DFT results

[TPSS] NaLiTe in P42/mmc: theoretical energy band gap = 2.62 eV
[r²SCAN+U] LiScVF6 in P42nm: theoretical energy band gap = 2.38 eV
[GGA-PBEsol] ScHfOs2 in Fm-3m: theoretical energy band gap = 0.00 eV
[HSE] tetragonal TlSe: theoretical energy band gap = 0.92 eV; vs experimental value: band gap = 0.74 eV (298 K)
[MS-B86bl] PtAlIn in P4/mmm, 2:2 superlattice: theoretical energy band gap = 0.00 eV
[GW (G₀W₀@r²SCAN)] In2Si2P3Br3, 2D form, with the lattice vectors of Al2Si2P3Br3: theoretical energy band gap = 2.88 eV
[rMGGAC] Ga2AlN2P in Imm2, biaxially strained by +1.6% in the (001) plane (remark: doubtful: the run may have ended in a false, metastable or unconverged electronic or spin state): theoretical energy band gap = 1.03 eV
[HSE] Tutton salt Rb2Mn(SO4)2·6H2O: theoretical energy band gap = 5.30 eV
[HSE] LiLaO2 in P21/c: theoretical energy band gap = 5.19 eV
[r²SCAN] Hf2TiC3 in Pnma: theoretical energy band gap = 0.00 eV
[r²SCAN] LaTa4Ge2 in Cmmm: theoretical energy band gap = 0.00 eV
[HISS] FeIr4 in I4/m (remark: not the ground state): theoretical energy band gap = 0.00 eV
[HSE] InGeS3 in P-31m: theoretical energy band gap = 1.91 eV
[HSE06+D3(BJ)] BaBi2O4 in C2/m, +2.4% equibiaxial strain in (100), other strain components zero: theoretical energy band gap = 3.71 eV
[HISS] Ga2GeSe (1 1 0) in I-42d, 10.1 Å slab: theoretical energy band gap = 1.48 eV
[HSE] MgS0.111Se0.889 in F-43m, random substitutional alloy: theoretical energy band gap = 3.71 eV
[rVV10] C6H12 in P21/c, at 3 GPa: theoretical energy band gap = 6.73 eV
[GW (G₀W₀@r²SCAN)] AlH3 in R-3c: theoretical energy band gap = 4.87 eV; vs experimental value: optical gap = 3.72 eV (powder, UV-vis diffuse reflectance absorption edge)
[optB86b-vdW] ordered BaSe0.5Te0.5 in R-3m: theoretical energy band gap = 1.67 eV
[HSE] Ag3Mn4ZrO12 in Im-3: theoretical energy band gap = 0.00 eV
[HSE] Pb2SnCl6 in P42/mnm: theoretical energy band gap = 3.27 eV
[TASK] AsTe2 in P21: theoretical energy band gap = 0.27 eV
[HSE06+D3] HgBeTe2 in I-42d: theoretical energy band gap = 1.89 eV
[HSE] ordered Sr0.5Ca0.5AgBi in P-3m1: theoretical energy band gap = 0.00 eV
[PBEsol+DMFT] FeTaO4 in I-4m2, -1.2% biaxial strain in the (001) plane: theoretical energy band gap = 1.39 eV
[r²SCAN+rVV10] CaAg3Te3 in R-3: theoretical energy band gap = 0.00 eV
[r²SCAN] MgMo2Au3 in P4/mmm: theoretical energy band gap = 0.00 eV
[DD-RSH-CAM] clausthalite (PbSe), structure relaxed with r2SCAN+rVV10 (remark: without spin–orbit coupling, which may invert its bands): theoretical energy band gap = 0.53 eV; vs experimental value: band gap = 0.27 eV (halite)
[HSE] Na3MnGa3O8 in R-3m: theoretical energy band gap = 4.14 eV
[HSE] MgCdZnHgS4 in Pmm2: theoretical energy band gap = 2.19 eV
[evGW0@PBEsol] ordered Cd0.5Zn0.5Te in P3m1: theoretical energy band gap = 1.55 eV
[HSE] Cr2MoSe4Te2 in P3m1, at 3 GPa (remark: not the ground state; doubtful): theoretical energy band gap = 0.00 eV